Crystal  Space group  System  Functional  Remark  Result  experiment
C8H6CdClN3O3S  P21  -  hybrid DFT (HSE06)  -  calculated lowest direct bandgap 5.27 eV; calculated Eg^SOC 5.26 eV  -
Ti2WPd  P4/mmm, No. 123  -  DFT (r2SCAN)  -  bulk resistivity times mean free path along the axis where the product is largest 21.0 ×10⁻¹⁶ Ω m²  -
Zr2InN(0001) [P6_3/mmc]/CeO2(111) [Fm-3m] interface  -  -  r2SCAN+rVV10  this method failed a lab check: work of separation  work of interfacial separation 3.24 J/m²  -
ZrMoO5  C2/c  (100) surface  DFT (r2SCAN)  -  valence band maximum below the vacuum level 7.55 eV  -
MnFe6Al5  Cmmm, No. 65  biaxially strained by -1% in the (001) plane  DFT (PBEsol)  -  net spin moment 0.37 μB/atom  -
Zr3Rh2PdZnIn2  Amm2, No. 38  -  DFT (r2SCAN)  -  zinc 3d occupation number per atom 9.9; DOS-weighted average of E − EF over occupied Zn 3d states -7.17 eV; indium 5s occupation number per atom 1.1; DOS-weighted average of E − EF over occupied In 5s states -6.17 eV; indium 5p occupation number per atom 2.4; DOS-weighted average of E − EF over occupied In 5p states -2.78 eV  -
Cs2SiCl5Br  I4mm  -  DFT (PBEsol)  -  ε(0) 5.8  -
BaGeN2  Cmce  holes  r2SCAN+SOC  -  S (600 K, doping 1e+18 cm⁻³) 700 uV/K; S (600 K, doping 1e+19 cm⁻³) 503 uV/K; S (600 K, doping 1e+20 cm⁻³) 309 uV/K; S (600 K, doping 1e+21 cm⁻³) 154 uV/K  -
PdSeO3  P21/m  -  r2SCAN+rVV10  -  elastic stiffness C46 -4.9 GPa  -
chromium nitride  P6_3/mmc, No. 194  -  r2SCAN+SOC  -  m_orb(Cr) for M ∥ [120] -0.017 μB  -
silicon diselenide  Ibam, No. 72  -  HSE06+D3  -  calculated lowest direct bandgap 2.86 eV; calculated Eg^SOC 2.45 eV; calculated density 3.92 g/cm^3; energy relative to competing phases 20 meV per atom  density = 3.65 g/cm³; SiSe2 (phase not stated): band gap = 2.4 eV
InP(110) contacted by Hf2Cu  -  -  r2SCAN with HSE06 band edges  this method failed its lab check  ΦBn 0.22 eV; ΦBp 1.12 eV  -
KTl2In3Te2Se4  I4/mcm, No. 140  -  r2SCAN+rVV10  -  E_form -0.74 eV per atom  -
Zr3Be2B4  C2/m, No. 12  -  DFT (r2SCAN)  -  calculated density 5.52 g/cm^3; energy relative to competing phases 12 meV per atom; atomization energy per atom 6.28 eV per atom; density of states at the Fermi energy 0.29 per eV per atom  -
Ag(111) on top of corundum-structured Al2O3(01−12)  -  -  r2SCAN+rVV10  -  equilibrium interface separation deq 2.38 Å  -
Ba5In4Te4S7  Imm2, No. 44  -  vdW-DF-cx  -  E_form -1.36 eV per atom  -
RhCuZn2  P4/mmm, No. 123  -  DFT (r2SCAN)  -  wavelength at the reflectance minimum 660 nm; reflectance at the local minimum of the reflection spectrum 48 %  -
LiC2O2  C2/m, No. 12  biaxially strained by -1% in the (010) plane  mBEEF  -  calculated Eg^dir 2.930 eV  -
CoBi3  P2/c, No. 13  double counting: fixed, bands: r2scan, kelvin: 600  r2SCAN+DMFT at 600 K with a fixed double counting  -  spectral weight on magnetic ions normalised to the total at the poorer edge of the DMFT energy gap, assigned 0 if there is no gap or a broad band sets it 0.00 %  -
GdPd3  Pm-3m  -  DFT (PBEsol)  in its own antiferromagnetic order  net spin moment 0.00 μB/atom  saturation moment per atom = 1.75 μB (cubic AuCu3 type, 1.8 K, isothermal magnetisation)
ScSbO4  P2_1/c, No. 14  temperature: 300 K  DFT (r2SCAN)  -  lattice thermal conductivity along the a axis within a single 100 nm grain 11 W/(m K); lattice thermal conductivity κL of an individual 100 nm crystallite along the b axis 11 W/(m K); single-grain lattice thermal conductivity κl (c axis, 100 nm grain) 13 W/(m K)  -
amorphous Zr18.18Al18.18O63.64  -  Pt substituting for Al (PtAl), ⟨…⟩ over sites  hybrid DFT (HSE06)  this method failed its lab check; a learned potential made the glass  (+/0) defect level above the top of the valence band 2.30 eV; (+/0) defect level below the bottom of the conduction band 2.97 eV; (0/-) defect level above the top of the valence band 2.18 eV; (0/-) defect level below the bottom of the conduction band 3.09 eV; (-/2-) defect level above the top of the valence band 4.15 eV; (-/2-) defect level below the bottom of the conduction band 1.12 eV  -
Sm2ThS5  Pnma, No. 62  temperature: 600 K  DFT (r2SCAN)  -  lattice thermal conductivity along the a axis within a single 100 nm grain 0.82 W/(m K); lattice thermal conductivity κL of an individual 100 nm crystallite along the b axis 1.0 W/(m K); single-grain lattice thermal conductivity κl (c axis, 100 nm grain) 0.95 W/(m K)  -
HgTiVI6  P312  -  r2SCAN+U+rVV10  -  formation energy relative to the convex hull 146 meV per atom; calculated density 4.96 g/cm^3; ΔEf with SOC -0.572 eV per atom  -